DFT results

formula	symmetry	case	functional	result	measured
Ti5Ta5P6	Amm2	-	r²SCAN	hull distance 81 meV per atom; E_coh per atom 6.20 eV per atom; DOS(E_F) 0.58 per eV per atom; unrenormalized Sommerfeld coefficient γ_0 21.9 mJ/(mol K²); ρ 9.50 g/cm3; formation energy with SOC -0.986 eV per atom	-
Ti2Ag5B2	P-3m1	element: Ag	r2SCAN, harmonic	r2SCAN first phonon gap ω_top/ω_bottom (no gap = 1) 1.61; DFT-r2SCAN zero point energy 49.9 meV per atom; DFT (r2SCAN) vibrational entropy at T = 298 K 278.1 J/(mol K); Ag phonon band center from r2SCAN 99 cm^-1; mean force constant of Ag (r2SCAN) 68 N/m; square root of the one-axis MSD of silver atoms at 0 K calculated with the r²SCAN functional 0.0422 Å	-
YSGG garnet (Y3Sc2Ga3O12)	-	-	r²SCAN	C_V at 50 K 42 J/(mol K); C_V at 100 K 144 J/(mol K); C_V at 200 K 300 J/(mol K); C_V at 298 K 380 J/(mol K); C_V at 600 K 462 J/(mol K); C_V at 1000 K 486 J/(mol K)	Y3Sc2Ga3O12 (garnet, Ia-3d): heat capacity = 404 J/(mol K) (single crystal, Nd,Cr-doped laser crystal)
InAsSe	Pnma	-	r2SCAN+rVV10	C_V at 50 K 30.3 J/(mol K); C_V at 100 K 53.4 J/(mol K); C_V at 200 K 67.8 J/(mol K); C_V at 298 K 71.7 J/(mol K); C_V at 600 K 74.1 J/(mol K); C_V at 1000 K 74.4 J/(mol K)	-
Ni2AuSn	I4/mmm	-	PBEsol+DMFT	Sommerfeld parameter γ 6.384 mJ/(mol K²)	-
Ca3V2Si3O12	P-1	-	r2SCAN+U	C_V at 50 K 22 J/(mol K); C_V at 100 K 106 J/(mol K); C_V at 200 K 256 J/(mol K); C_V at 298 K 342 J/(mol K); C_V at 600 K 446 J/(mol K); C_V at 1000 K 478 J/(mol K)	-
YPt2Si2	P4/nmm	-	r²SCAN	lattice vibrational entropy at 50 K 20.5 J/(mol K); lattice vibrational entropy at 100 K 59.0 J/(mol K); lattice vibrational entropy at 200 K 121.0 J/(mol K); lattice vibrational entropy at 298 K 164.5 J/(mol K); lattice vibrational entropy at 600 K 247.5 J/(mol K); lattice vibrational entropy at 1000 K 310.5 J/(mol K)	-
BaYInO4	P21/c	-	r²SCAN	lattice vibrational entropy at 50 K 15.4 J/(mol K); lattice vibrational entropy at 100 K 50.4 J/(mol K); lattice vibrational entropy at 200 K 120.4 J/(mol K); lattice vibrational entropy at 298 K 175.0 J/(mol K); lattice vibrational entropy at 600 K 285.6 J/(mol K); lattice vibrational entropy at 1000 K 372.4 J/(mol K)	-
V4Si2CN	P-3m1	-	r²SCAN	hull distance 121 meV per atom; E_coh per atom 5.76 eV per atom; DOS(E_F) 0.66 per eV per atom; unrenormalized Sommerfeld coefficient γ_0 12.40 mJ/(mol K²); ρ 5.34 g/cm3	-
SrPt2In2	P21/m	-	r²SCAN	hull distance 0.0 meV per atom; E_coh per atom 4.40 eV per atom; DOS(E_F) 0.45 per eV per atom; unrenormalized Sommerfeld coefficient γ_0 5.35 mJ/(mol K²); ρ 10.02 g/cm3; formation energy with SOC -0.781 eV per atom	-
Ru4NiAl5	P4/mmm	-	PBEsol+DMFT	Sommerfeld parameter γ 17.58 mJ/(mol K²)	-
Ba3AlO4	Pnma	-	r²SCAN	lattice vibrational entropy at 50 K 28.8 J/(mol K); lattice vibrational entropy at 100 K 83.2 J/(mol K); lattice vibrational entropy at 200 K 168.8 J/(mol K); lattice vibrational entropy at 298 K 231.2 J/(mol K); lattice vibrational entropy at 600 K 356.8 J/(mol K); lattice vibrational entropy at 1000 K 455.2 J/(mol K)	-
ordered InP0.8As0.2	I-4m2	-	GGA-PBEsol	lowest zone-center optical phonon frequency (negative if imaginary) 47.02 cm^-1; average linear CTE at room temperature 3.842 ppm/°C; mode-averaged Grüneisen parameter at room temperature 0.505; C_P(T = 300 K) 45.82 J/(mol K); standard entropy at 298.15 K 68.82 J/(mol K)	-
Sc3Ti2N4	R-3m	in the Sc3Zr2N4 lattice	PBEsol+DMFT	Sommerfeld parameter γ 10.368 mJ/(mol K²)	-
cotunnite-type PbBr2	Pnma	-	PET-OMAD-S (machine-learned potential)	lowest zone-center optical phonon frequency (negative if imaginary) 14.51 cm^-1; average linear CTE at room temperature 31.91 ppm/°C; mode-averaged Grüneisen parameter at room temperature 1.344; C_P(T = 300 K) 76.68 J/(mol K); standard entropy at 298.15 K 159.78 J/(mol K)	heat capacity = 80.1 J/(mol K) (298.15 K, evaluated compilation), standard entropy = 161.5 J/(mol K) (orthorhombic, 298 K)
LaCo2Zn3	Pmma	-	r²SCAN	hull distance 134 meV per atom; E_coh per atom 3.09 eV per atom; DOS(E_F) 0.48 per eV per atom; unrenormalized Sommerfeld coefficient γ_0 6.78 mJ/(mol K²); ρ 7.57 g/cm3	-
neodymium chromite (NdCrO3)	Pnma	-	r2SCAN+U	lattice vibrational entropy at 50 K 5.5 J/(mol K); lattice vibrational entropy at 100 K 21.5 J/(mol K); lattice vibrational entropy at 200 K 59.5 J/(mol K); lattice vibrational entropy at 298 K 94.0 J/(mol K); lattice vibrational entropy at 600 K 169.5 J/(mol K); lattice vibrational entropy at 1000 K 230.5 J/(mol K)	-
Nb3MnFe2	P4/mmm	-	PBEsol+DMFT	Sommerfeld parameter γ 41.610 mJ/(mol K²)	-
Y7SiSe5	Cmcm	-	r²SCAN	hull distance 59 meV per atom; E_coh per atom 5.25 eV per atom; DOS(E_F) 0.48 per eV per atom; unrenormalized Sommerfeld coefficient γ_0 14.8 mJ/(mol K²); ρ 5.40 g/cm3	-
Mg3CoNi2	Fd-3m	-	r²SCAN	hull distance 31 meV per atom; E_coh per atom 3.27 eV per atom; DOS(E_F) 0.63 per eV per atom; unrenormalized Sommerfeld coefficient γ_0 8.94 mJ/(mol K²); ρ 4.61 g/cm3	-
D019 titanium trialuminide (TiAl3)	-	-	r²SCAN	hull distance 90 meV per atom; E_coh per atom 4.22 eV per atom; DOS(E_F) 0.54 per eV per atom; unrenormalized Sommerfeld coefficient γ_0 5.12 mJ/(mol K²); ρ 3.43 g/cm3	TiAl3 (I4/mmm): density = 3.4 g/cm³
IrGe	Pnma	-	Eliashberg theory (on r2SCAN's linear response, with PBEsol's spin-orbit correction)	Sommerfeld constant from r2SCAN with any spin-orbit coupling correction included 4.79 mJ/(mol K²); anisotropic Migdal–Eliashberg critical temperature T_c (r²SCAN, SOC-corrected where applicable) 4.9 K; λ_ep 0.82; isotropic Eliashberg T_c 4.3 K; relative width of the superconducting gap distribution on the Fermi surface in r2SCAN, with any spin-orbit coupling correction 57 %; defect-free London length λ_L calculated with r2SCAN, including the spin-orbit correction if any 56 nm	Sommerfeld coefficient = 3.52 mJ/(mol K²) (below 6 K, from the heat capacity, on a polycrystal), electron–phonon coupling constant = 0.78 (polycrystal, by McMillan's formula, McMillan formula from measured Tc and calorimetric Debye temperature), superconducting temperature = 4.7 K (B13, MnP type)
Pt4NiAl2Co3	Amm2	-	PBEsol+DMFT	Sommerfeld parameter γ 168.8 mJ/(mol K²)	-
4H-silicon carbide (SiC)	-	-	r²SCAN	lowest zone-center optical phonon frequency (negative if imaginary) 200.3 cm^-1; average linear CTE at room temperature 2.297 ppm/°C; CTE perpendicular to c at room temperature 2.250 ppm/°C; c-axis coefficient of thermal expansion (CTE) at room temperature 2.391 ppm/°C; mode-averaged Grüneisen parameter at room temperature 0.733; C_P(T = 300 K) 26.66 J/(mol K)	linear thermal expansion coefficient = 4 10⁻⁶/K (4H), linear thermal expansion coefficient = 4.2 10⁻⁶/K (4H, in the basal plane), linear thermal expansion coefficient = 4.68 10⁻⁶/K (4H, along c), heat capacity = 27.6 J/(mol K) (4H, 298 K); SiC (phase not stated): Grüneisen parameter = 0.76 (high-temperature value, thermal expansion)